We ran r2SCAN on Fe4Al11 (P-1) and found that its E_hull is 24 meV/atom, its cohesive energy (E_coh) is 4.08 eV atom⁻¹, its total DOS at the Fermi energy is 0.19 per eV per atom, its bare electronic specific heat coefficient γ is 6.8 mJ/(mol K²) and its ρ is 4.25 g/cm3.

When Ru2Al3 (I4/mmm) is calculated with PBEsol+DMFT, the linear specific heat coefficient γ is 3.010 mJ/(mol K²).

We ran r2SCAN on V6IrSb (Pm-3) and found that its E_hull is 83 meV/atom, its cohesive energy (E_coh) is 5.05 eV atom⁻¹, its total DOS at the Fermi energy is 1.03 per eV per atom, its bare electronic specific heat coefficient γ is 19.44 mJ/(mol K²), its ρ is 9.08 g/cm3 and its formation energy E_f calculated with spin–orbit coupling (SOC) is -0.343 eV atom⁻¹.

We ran r2SCAN on tetragonal ZrSiSb (P4/nmm) and found that its E_hull is 21 meV/atom, its cohesive energy (E_coh) is 4.93 eV atom⁻¹, its total DOS at the Fermi energy is 0.33 per eV per atom, its bare electronic specific heat coefficient γ is 2.34 mJ/(mol K²), its ρ is 6.55 g/cm3 and its formation energy E_f calculated with spin–orbit coupling (SOC) is -0.633 eV atom⁻¹.

We ran r2SCAN on tetragonal YNi4Au8 (I4/mmm) and found that its E_hull is 41 meV/atom, its cohesive energy (E_coh) is 4.06 eV atom⁻¹, its total DOS at the Fermi energy is 0.53 per eV per atom, its bare electronic specific heat coefficient γ is 16.2 mJ/(mol K²), its ρ is 14.96 g/cm3 and its formation energy E_f calculated with spin–orbit coupling (SOC) is -0.216 eV atom⁻¹.

We ran r2SCAN+rVV10 on monoclinic Ba2MgIn2Bi4 (C2/m) and found that its E_hull is 45 meV/atom, its cohesive energy (E_coh) is 3.03 eV atom⁻¹, its total DOS at the Fermi energy is 0.24 per eV per atom, its bare electronic specific heat coefficient γ is 5.13 mJ/(mol K²), its ρ is 7.55 g/cm3 and its formation energy E_f calculated with spin–orbit coupling (SOC) is -0.603 eV atom⁻¹.

When the (10-10) face of trigonal ScRu3Sn2 (P-3m1) (7.8 Å film) is calculated with PBEsol+DMFT, the linear specific heat coefficient γ is 12.990 mJ/(mol K²).

We ran r2SCAN on hexagonal SrPdAl9 (P63/mmc) and found that its E_hull is 15 meV/atom, its cohesive energy (E_coh) is 3.77 eV atom⁻¹, its total DOS at the Fermi energy is 0.28 per eV per atom, its bare electronic specific heat coefficient γ is 7.4 mJ/(mol K²) and its ρ is 3.52 g/cm3.

We ran PBEsol+DMFT on monoclinic Pd2CuAgBr12 (C2/m) and found that its linear specific heat coefficient γ is 7.50 mJ/(mol K²).

When tetragonal Ba4CaGe (P4/nmm) is calculated with PET-MAD, harmonic, at constant volume, on a structure that the potential relaxed and DFT didn't, the harmonic heat capacity at 298 K by a learned potential is 147.0 J/(mol K).

We ran r2SCAN on monoclinic YCoAl11 (C2/m) and found that its E_hull is 74 meV/atom, its cohesive energy (E_coh) is 3.91 eV atom⁻¹, its total DOS at the Fermi energy is 0.42 per eV per atom, its bare electronic specific heat coefficient γ is 13.0 mJ/(mol K²) and its ρ is 3.49 g/cm3.

When MgRh2Al (P4/mmm) is calculated with r2SCAN, the third-law entropy at 298.15 K is 103.48 J/(mol K).

We ran r2SCAN on monoclinic KBiP2S6 (P21) and found that its S_vib at 50 K is 47 J/(mol K), its S_vib at 100 K is 119 J/(mol K), its S_vib at 200 K is 232 J/(mol K), its S_vib at 298 K is 314 J/(mol K), its S_vib at 600 K is 474 J/(mol K) and its S_vib at 1000 K is 599 J/(mol K).

When Ga11.2In11.2Si11.2Zn5O61.2 glass is calculated with r2SCAN+rVV10 (remark: a learned potential made the glass), the vibrational contribution to the entropy at 300 K is 2.29 k_B per atom and the ZPE is 77.6 meV/atom.

When orthorhombic TiCoNi2Al2 (Cmmm) is calculated with PBEsol+DMFT, the linear specific heat coefficient γ is 8.250 mJ/(mol K²).

We ran r2SCAN on tetragonal MgZrRh2 (P4/mmm) and found that its E_hull is 29 meV/atom, its cohesive energy (E_coh) is 5.39 eV atom⁻¹, its total DOS at the Fermi energy is 0.30 per eV per atom, its bare electronic specific heat coefficient γ is 2.80 mJ/(mol K²) and its ρ is 8.17 g/cm3.

When Ti2Co (Fd-3m) is measured, the Sommerfeld coefficient is 5.85 mJ/(mol K²) (by heat capacity, on a single crystal). We ran r2SCAN on tetragonal Ti2Co (I4/mmm) and found that its E_hull is 14 meV/atom, its cohesive energy (E_coh) is 4.96 eV atom⁻¹, its total DOS at the Fermi energy is 0.77 per eV per atom, its bare electronic specific heat coefficient γ is 5.43 mJ/(mol K²) and its ρ is 5.93 g/cm3.

We ran PBEsol+DMFT on orthorhombic YCo2Si2 (Fmmm) (on the lattice of UCo2Si2) and found that its linear specific heat coefficient γ is 8.595 mJ/(mol K²).

We ran r2SCAN on Sc6PdC4 (Cmcm) and found that its E_hull is 61 meV/atom, its cohesive energy (E_coh) is 5.96 eV atom⁻¹, its total DOS at the Fermi energy is 0.15 per eV per atom, its bare electronic specific heat coefficient γ is 3.8 mJ/(mol K²) and its ρ is 4.26 g/cm3.

When tetragonal Ru3Ni2Cu (P4mm) is calculated with PBEsol+DMFT, the linear specific heat coefficient γ is 24.198 mJ/(mol K²).

When trigonal LiBaPO4 (P31c) is calculated with r2SCAN, the S_vib at 50 K is 14.7 J/(mol K), the S_vib at 100 K is 44.1 J/(mol K), the S_vib at 200 K is 97.3 J/(mol K), the S_vib at 298 K is 140.0 J/(mol K), the S_vib at 600 K is 236.6 J/(mol K) and the S_vib at 1000 K is 318.5 J/(mol K).

We ran r2SCAN on tetragonal Ga2GeS (I-42d) and found that its isochoric molar heat capacity at 50 K is 26.4 J/(mol K), its isochoric molar heat capacity at 100 K is 56.8 J/(mol K), its isochoric molar heat capacity at 200 K is 84.0 J/(mol K), its isochoric molar heat capacity at 298 K is 92.0 J/(mol K), its isochoric molar heat capacity at 600 K is 97.6 J/(mol K) and its isochoric molar heat capacity at 1000 K is 99.2 J/(mol K).

When Y3Au8Al3 (C2/m) is calculated with r2SCAN, the E_hull is 5 meV/atom, the cohesive energy (E_coh) is 4.37 eV atom⁻¹, the total DOS at the Fermi energy is 0.40 per eV per atom, the bare electronic specific heat coefficient γ is 13.2 mJ/(mol K²), the ρ is 11.67 g/cm3 and the formation energy E_f calculated with spin–orbit coupling (SOC) is -0.795 eV atom⁻¹.

We ran r2SCAN on La6Zn5In (Cmmm) and found that its E_hull is 20 meV/atom, its cohesive energy (E_coh) is 3.15 eV atom⁻¹, its total DOS at the Fermi energy is 1.11 per eV per atom, its bare electronic specific heat coefficient γ is 31.4 mJ/(mol K²) and its ρ is 6.47 g/cm3.

When tetragonal SrV4O9 (P4/n) is calculated with harmonic phonons (r2SCAN+U, with PBEsol+U's Born charges), the ratio of upper to lower edge of the lowest phonon band gap (r2SCAN+U, 1 if no gap) is 1.39, the phonon zero-point energy EZP from r2SCAN with a Hubbard U correction is 74.1 meV/atom, the phonon entropy at 298 K calculated with r²SCAN+U is 259 J/(mol K) and the CV at 298 K (harmonic, r²SCAN+U) is 255 J/(mol K).

We ran PBEsol+DMFT on orthorhombic Ir3Pd (Pmmn) (on the lattice of Co3Pd) and found that its linear specific heat coefficient γ is 11.376 mJ/(mol K²).

When the (001) face of orthorhombic TlNiO3 (Pnma) (5.2 Å film) is calculated with PBEsol+DMFT, the linear specific heat coefficient γ is 59.20 mJ/(mol K²).

We ran r2SCAN+rVV10 on germanium-selenium-sulfur glass (10 at.% Ge, 76 at.% Se and 14 at.% S) (remark: a learned potential made the glass) and found that its vibrational contribution to the entropy at 300 K is 5.00 k_B per atom and its ZPE is 28.2 meV/atom.

When tetragonal BaPd2InSi (P4/nmm) is calculated with r2SCAN, the E_hull is 38 meV/atom, the cohesive energy (E_coh) is 4.16 eV atom⁻¹, the total DOS at the Fermi energy is 0.66 per eV per atom, the bare electronic specific heat coefficient γ is 7.80 mJ/(mol K²) and the ρ is 7.46 g/cm3.

When orthorhombic Sc3Cu3Zn8 (Immm) is calculated with r2SCAN, the E_hull is 44 meV/atom, the cohesive energy (E_coh) is 2.82 eV atom⁻¹, the total DOS at the Fermi energy is 0.58 per eV per atom, the bare electronic specific heat coefficient γ is 19.2 mJ/(mol K²) and the ρ is 6.53 g/cm3.

When trigonal CoNiV2Sb4 (P-3m1) (-1.5% biaxial strain in the (0001) plane) is calculated with PBEsol+DMFT, the linear specific heat coefficient γ is 22.856 mJ/(mol K²).

We ran r2SCAN on orthorhombic Mg4Al (Immm) and found that its lowest Γ-point phonon frequency excluding acoustic modes (imaginary reported as negative) is 98.54 1/cm, its mean linear thermal expansivity at 300 K is 20.97 ppm/°C, its Grüneisen parameter at 300 K is 1.573, its heat capacity Cp at 300 K is 120.90 J/(mol K) and its third-law entropy at 298.15 K is 149.70 J/(mol K).